DFT results

Formula & Symmetry & System & experiment & Functional & Remark & Result \\
\hline
Tl2Ca2O5 & Cmc21 & (132) surface & - & DFT-r2SCAN & - & E$_{surf}$ 0.9 J/m^2 \\
Pb$_2$Ge$_3$SeTe$_4$ & Imm2, #44 & - & - & DFT-HSE06 & - & calculated minimum direct band gap 0.922 eV; harmonic average of the effective mass of holes over crystal directions 0.228 mₑ \\
FeIr5Al4 & P4/mmm & - & - & DFT-r2SCAN & - & μ$_{0M}$ 0.37 T; electron spin polarisation at ε$_F$ -27 % \\
LaRuAsF & P4/nmm, #129 & - & - & DFT-r2SCAN & - & L* (CIELAB colour) 74; CIELAB a* (+ red, − green) -2; colour coordinate b* 9; C* 9 \\
Pb$_4$SnSe$_4$Te & Cm, #8 & (010) face, 8.7 Å film & - & DFT-PBEsol & - & CBM depth below vacuum 3.8 eV \\
KBiSe2 & R-3m & - & - & r2SCAN+rVV10 & - & phonon cutoff frequency 194 cm-1; highest zone-centre LO frequency 194 cm-1; centroid of the phonon DOS 106 cm-1; Debye temperature from the mean lattice vibrational frequency 204 K; max. phononic bandgap width 0 cm-1; ZPE 19.8 meV atom⁻¹ \\
beryllium telluride (110) [F$\bar{4}$3m]/zinc silicon arsenide (110) [I$\bar{4}$2d] heterointerface, lattice match 3 & - & - & - & r2SCAN+rVV10 with HSE06 band edges & this method missed its lab check & VBM of the film relative to the substrate -0.16 eV; CBM of the film relative to the substrate 0.53 eV \\
ordered Sn$_{0.2}$Ge$_{0.8}$ & R3m, #160 & at 1.5 GPa & - & DFT-r2SCAN & - & unit-cell edge length a 4.115 Å; c-axis lattice parameter 50.46 Å; mass density 5.509 g/cm³; mean nearest-neighbour (NN) spacing 2.487 Å; shortest bond length from Ge to its first coordination sphere 2.436 Å; distance from germanium to the furthest atom in its first coordination sphere 2.632 Å \\
Pr$_5$Sn$_3$ & I4/mcm, #140 & - & - & DFT-r2SCAN & - & mass density 6.89 g/cm³; energy above the lowest-energy combination of other phases -24 meV atom⁻¹; electronic DOS g(E$_F$) 0.78 per eV per atom \\
zirconium silicate (110) [I4$_1$/amd]/ruthenium dioxide (100) [P4$_2$/mnm] interface & - & - & - & r2SCAN+rVV10 & this method missed its lab check & film material's bulk static relative permittivity normal to the interface 12.5; surface-normal component of the film material's bulk electronic dielectric tensor 3.83 \\
LaY2Mg6 & P6/mmm & - & - & DFT-r2SCAN & - & principal component of the electric field gradient at the magnesium site 1.22 ×10²¹ V/m²; EFG asymmetry (Mg) 0.17; absolute value of the nuclear quadrupole coupling constant of magnesium 5.85 MHz; highest Mg NQR frequency 1.75 MHz \\
TiVO$_4$ & Pmma, #51 & - & - & r2SCAN+D3(BJ)-ATM & doubtful: the average over energy may be far from the value at the Fermi level itself, and can even change the other way & near-Fermi-level density of states (DOS, window half-width ≈ 0.4 eV) 0.231 states/eV per atom \\
Ga$_2$AlN$_3$ & P31m, #157 & tin dopant on a gallium site (site 1 of 2), 1 in 12 & Ga2AlN3 (alloy, P63mc): band gap 4.09 eV (film, photoluminescence peak) & DFT-HSE06 & - & calculated maximum bandgap in the neighbourhood of the Fermi energy 3.213 eV; calculated energy of the lowest unoccupied state relative to the highest occupied state 0.000 eV \\
Ba3AlN3 & P21/c & - & - & DFT-HSE06 & - & atomic volume 20 Å³ per atom \\
BiVO$_4$ & C2, #5 & - & - & BLYP+U & - & calculated minimum direct band gap 3.209 eV \\
BaBi$_2$Ga$_2$O$_7$ & C2, #5 & - & - & DFT-r2SCAN & - & clamped-ion dielectric permittivity ε(∞) 3.70; ionic dielectric constant 6.46; n 1.92; optical birefringence 0.169; sub-bandgap reflectance 0.100; optical polarizability 24.2 Å³ per formula unit \\